Calculations on a randomly mixed alloy of SrZnAs0.233Sb0.767F (P4/nmm) with r²SCAN yield a V/N of 21 Å³/atom.

With r2SCAN+SOC, we obtain for Ta4WN5 (P-6m2) a V/N of 11 Å³/atom.

Calculations on TaMo2Te6 (C2/m) with r2SCAN+rVV10 yield a V/N of 26 Å³/atom.

With GGA-PBEsol, we obtain for WPd2 (Immm) (+3% biaxial strain in the (001) plane) a V/N of 15 Å³/atom.

Calculations on TaRuSi (Ima2) with r²SCAN yield a V/N of 15 Å³/atom.

With r²SCAN, we obtain for U2SnN2 (I4/mmm) a V/N of 19 Å³/atom.

With HSE, we obtain for CoPtNi2Al4 (I4mm) a V/N of 12 Å³/atom.

With r²SCAN, we obtain for dimagnesium titanate (C2/m) a V/N of 12 Å³/atom.

Calculations on Ta3O7F (Cmm2) with r²SCAN yield a V/N of 12 Å³/atom.

Calculations on LiZrPtGa (F-43m) with BLYP yield a V/N of 17 Å³/atom.

Calculations on KEu(CO3)2 (C2/c) with r²SCAN yield a V/N of 14 Å³/atom.

Calculations on LiNiNbO4 (P4_322) with r2SCAN+U yield a V/N of 11 Å³/atom.

With GGA-PBEsol, we obtain for AuGaTe2 (I-42d) (ε_[110] = +3.6%, uniaxial) a V/N of 30 Å³/atom.

With r²SCAN, we obtain for MgRh3B (P6_3/mmc) a V/N of 13 Å³/atom.

With r2SCAN+rVV10, we obtain for CaEuAuBi (F-43m) a V/N of 28 Å³/atom.

With r²SCAN, we obtain for PdCrSnO6 (P42nm) a V/N of 11 Å³/atom.

With r2SCAN+rVV10, we obtain for a randomly mixed alloy of Hg0.636Pb0.364Te (Cm) (remark: The cell didn't keep the structure that is given, since its atoms moved up to 2.8 Å from their sites and it was strained by 33%, so its values are those of a distorted form; The semilocal gap was 0.11 eV narrower at other k-points than at the end members' valleys, so the gap is too wide by about that) a V/N of 34 Å³/atom.

Calculations on IrRhAl4 (C2/m) with GGA-PBEsol yield a V/N of 14 Å³/atom.

Calculations on CoNi4Cu4In3 (P3m1) (at 3 GPa) with GGA-PBEsol yield a V/N of 13 Å³/atom.

With r²SCAN, we obtain for Cs2LiRhH6 (P-3m1) a V/N of 17 Å³/atom.

Calculations on TiRu5Al4 (P4/mmm) (at 2.5 GPa) with GGA-PBEsol yield a V/N of 13 Å³/atom.

With r²SCAN, we obtain for BaHgPdF6 (C2) a V/N of 17 Å³/atom.

Calculations on Ti4Ta2Ge5 (Ibam) with r²SCAN yield a V/N of 16 Å³/atom.

With r2SCAN+rVV10, we obtain for Cs3Bi2 (C2/c) a V/N of 51 Å³/atom. Measurements on it find a volume of 50.91 Å³/atom (293 K, diffraction).

With r²SCAN, we obtain for KGa(CN2)2 (I4/mcm) a V/N of 15 Å³/atom.

Calculations on Ag4MnCl6F (F-43m) with r2SCAN+U+rVV10 yield a V/N of 27 Å³/atom.

Calculations on La11Ni4Ag9 (Cmmm) with r²SCAN yield a V/N of 25 Å³/atom.

Calculations on SrCuNpO5 (P-1) with r²SCAN yield a V/N of 15 Å³/atom.

With r2SCAN+rVV10, we obtain for C2H5N2Cl (Cmc2_1) a V/N of 10 Å³/atom.

Calculations on V2GaC (R3m) with r²SCAN yield a V/N of 12 Å³/atom.

Calculations on Ba2B10O17 (P-1) with PBE+D3 yield a V/N of 11 Å³/atom. When it is measured, the volume is 10.64 Å³/atom (296 K, diffraction).

With r²SCAN, we obtain for PdPt7Bi2P2 (I4/mmm) a V/N of 19 Å³/atom.